DFT-r2SCAN predicts that Ga₇NP₃Bi₃ (R3m) has an atomic volume of 23.6 Å^3/atom. DFT-r2SCAN predicts that LaNiRuB2 (I-4m2) has an atomic volume of 14.5 Å^3/atom. PET-OMat-S (machine-learned potential) gives Pd₃Zr₃Ti₂HfMg₃ (Cmm2) an atomic volume of 19.4 Å^3/atom. r2SCAN+rVV10 predicts that Bi₂Ca₂Se₅ (Pnma) has an atomic volume of 27.3 Å^3/atom. DFT-r2SCAN gives Sc2MoC2Cl (P63/mmc) an atomic volume of 13.5 Å^3/atom. r2SCAN+rVV10 gives Ga₂In₂S₃Se (P3m1) (3 GPa) an atomic volume of 22.9 Å^3/atom. DFT-r2SCAN gives NiSc₃Si₃ (C2/m) an atomic volume of 16.7 Å^3/atom. DFT-r2SCAN gives Fe₃Ta₂Sc (P4/mmm) an atomic volume of 14.7 Å^3/atom. DFT-r2SCAN gives NbAm₂ScO₆ (P2₁/c) an atomic volume of 13.0 Å^3/atom. DFT-r2SCAN gives a substitutionally disordered alloy of (Nb₀.₇₅Sb₀.₂₅)₂O₅ (C2/c) an atomic volume of 11.9 Å^3/atom. r2SCAN+rVV10 predicts that PuPa₃K₃Se₈ (R3̄m) has an atomic volume of 31.1 Å^3/atom. r2SCAN+rVV10 predicts that Al₂CdI₈ (C2/m) has an atomic volume of 40.0 Å^3/atom. r2SCAN+U predicts that V₆Ir₅AlO₂₄ (C2/m) has an atomic volume of 12.1 Å^3/atom. DFT-r2SCAN predicts that FeSi (Pm3̄m) ((111) in-plane biaxial strain of -2%) has an atomic volume of 9.9 Å^3/atom. DFT-r2SCAN predicts that RhFeMnGe (F4̄3m) ((111) in-plane biaxial strain of -0.8%) has an atomic volume of 12.5 Å^3/atom. PET-OMAD-S (machine-learned potential) predicts that ReCoSe₄ (Cmmm) has an atomic volume of 19.1 Å^3/atom. DFT-r2SCAN gives Cd₃IO₆ (R3̄) an atomic volume of 14.1 Å^3/atom. DFT-r2SCAN gives ReSc₄Lu₂N₈ (C2/m) an atomic volume of 12.3 Å^3/atom. OFR2 predicts that GaAg₃Ba (I4mm) has an atomic volume of 23.3 Å^3/atom. PET-OMat-S (machine-learned potential) gives Cs2UBr6 (Fm-3m) an atomic volume of 41.8 Å^3/atom. DFT-r2SCAN gives Na2Rh (Fm-3m) (at 2 GPa) (remark: doubtful: the run may have ended in a false, metastable or unconverged electronic or spin state) an atomic volume of 23.3 Å^3/atom. DFT-PBEsol predicts that RhNb (P4/mmm) has an atomic volume of 15.3 Å^3/atom. In experiments on it, the volume is 15.38 Å³/atom (diffraction). PET-MAD-S 1.6 (machine-learned potential) predicts that Ga₅InAg (P4/mmm) has an atomic volume of 19.6 Å^3/atom. r2SCAN+rVV10 predicts that Y₂S₃ (C2/c) has an atomic volume of 25.5 Å^3/atom. Measurements on Y2S3 (P21/m) find a volume of 23.57 Å³/atom (293 K, diffraction).